Simulation summary

1. LaIr₂Ga₅ (Immm, No. 71): r²SCAN partial DOS of La 5d states at EF per eV and La atom 0.40, partial DOS of La 4f states at EF per eV and La atom 0.13, partial DOS of Ir 5d states at EF per eV and Ir atom 0.46, partial DOS of Ga 4s states at EF per eV and Ga atom 0.037, partial DOS of Ga 4p states at EF per eV and Ga atom 0.26
2. Ca5Mg4N6 (C2/m): r²SCAN bulk elastic modulus 96 GPa
3. Ca₅AuPb₄ (P4/mmm, No. 123): r²SCAN volume 28.3 Å3/atom
4. YScCu₄ (Immm, No. 71): r²SCAN bulk elastic modulus 93 GPa
5. L12 ZrAl3 (Pm-3m): SevenNet-l3i5 (machine-learned potential) (remark: without LO-TO splitting) maximum zone-center phonon frequency (no LO-TO splitting) 265 cm-1
6. Pt₆Cu₅Au (Immm, No. 71): r²SCAN mean Bader effective charge QB of Pt -0.34 e, mean Bader effective charge QB of Cu 0.43 e, mean Bader effective charge QB of Au -0.09 e
7. CuScOSe (P4/nmm, No. 129): r²SCAN single-axis rms displacement u_rms (Cu, 298 K) 0.131 angstrom, single-axis rms displacement u_rms (Sc, 298 K) 0.083 angstrom, single-axis rms displacement u_rms (O, 298 K) 0.081 angstrom, single-axis rms displacement u_rms (Se, 298 K) 0.099 angstrom
8. NbP(001) [I4₁md]/RhTe(101̄0) [P6₃/mmc] interface: r²SCAN+rVV10 shortest nearest-neighbor distance across the interface 2.48 angstrom
9. BiFeB2O6 (R-3), on the lattice of YFeB2O6: r²SCAN lowest zone-centre optic mode frequency (negative when imaginary) 115.5 cm-1
10. YAuGa3 (I4mm): r²SCAN R at λ = 450 nm 58 %, R at λ = 550 nm 62 %, R at λ = 633 nm 63 %, R at λ = 650 nm 63 %
11. Cu₃PSe₂S₂ (Pmn2₁, No. 31), Ni(Cu) defect, Wyckoff site 4b, x = 0.25, y = 0.34, z = 0.46, growth conditions minimizing the defect formation energy: r²SCAN with HSE06 band edges E_f(q = 0, EF = E_VBM) 0.71 eV, E_f(q = -1, EF = E_VBM) 1.90 eV
12. LaTaRh₂Sb₂ (Pmn2₁, No. 31): r²SCAN energy separation between the two highest valence bands 0.13 eV
13. monoclinic HfO2 (P21/c), vacancy of Hf next to interstitial H: HSE06 (remark: the host may rearrange around v_Hf–H_i(-5); v_Hf–H_i(-5) may not be converged; shallow levels aren't counted) lowest charge at which the defect is stable -5 e
14. K₃Cr(O₂)₄ (I4̄2m, No. 121): r²SCAN TCW -1.0 K
15. CaTiO(PO4) (C2/c): r²SCAN+U B/G ratio 2.94, longitudinal speed of sound 6.88 km/s, transverse wave speed cT 3.33 km/s, Debye sound velocity vD 3.74 km/s, Debye temperature TD 490 K, minimum lattice thermal conductivity 1.5 W/m·K
16. orthorhombic perovskite CaHfS₃: r²SCAN principal EFG component Vzz at the Ca site -1.88 ×10²¹ V/m², EFG asymmetry (Ca) 0.59, size of the Ca NMR quadrupolar coupling CQ 1.85 MHz, max. NQR freq. (Ca) 0.382 MHz, principal EFG component Vzz at the Hf site 4.32 ×10²¹ V/m², EFG asymmetry (Hf) 0.69
17. Sc₅Ge₃N (P6₃/mcm, No. 193), neutral V(N) defect, N-rich regime: r²SCAN formation energy 3.05 eV
18. K₂PdCl₄ (P4/mmm, No. 123): AM05 volume 28.7 Å3/atom [experimental value: volume 28.77 Å³/atom (diffraction)]
19. Cr₂CoPd₉ (P4/mmm, No. 123): r²SCAN density of states at the Fermi level 1.23 per eV per atom
20. Se (Pm-3m), at 1.5 GPa: r²SCAN cell length a 2.796 angstrom, ρ_calc 6.001 g cm⁻³, average nearest-neighbour interatomic distance 2.796 angstrom, ⟨d⟩ from the Se site to its 6 NNs 2.796 angstrom [experimental value: Se (gray, P3121) at ambient pressure: density 4.809 g/cm³ (298 K)]
21. InSb₂S₄Cl (C2/m, No. 12), In(Sb) defect, 4i position, fractional coordinates 0.45, 0, 0.22: r²SCAN+rVV10 with HSE06 band edges (remark: further charges may be stable) trap level Et − Ev (2−/0) 1.60 eV, trap depth Ec − Et (2−/0) 0.60 eV
22. YSc₃Zr₂N₆ (C2/m, No. 12): r²SCAN volume 12.1 Å3/atom
23. Ni₂Pd₃ (P4/mmm, No. 123): PBEsol+DMFT at 600 K with a fixed double counting, paramagnetic Eg (DMFT, paramagnetic) 0.0 eV, mass renormalisation factor within DMFT 1.89, coefficient of the T-linear electronic heat capacity per formula unit in DMFT 58.6 mJ/(mol K²), maximum root-mean-square z component of the instantaneous local moment in DMFT 1.08 μB, max. long-lived local moment mz (DMFT, PM phase) 0.63 μB
24. PdSn₄Se₃ (Pm, No. 6): r²SCAN+rVV10 ωp 3.50 eV, square root of the mean-square Fermi velocity 7.90 ×10⁵ m/s, resistivity–mean free path product (ρλ) 34.4 ×10⁻¹⁶ Ω m², minimum plasma energy ħω_p 0.74 eV, largest principal plasma frequency 4.27 eV, product of bulk resistivity and mean free path (ρ0λ) along the optimal axis 23.1 ×10⁻¹⁶ Ω m²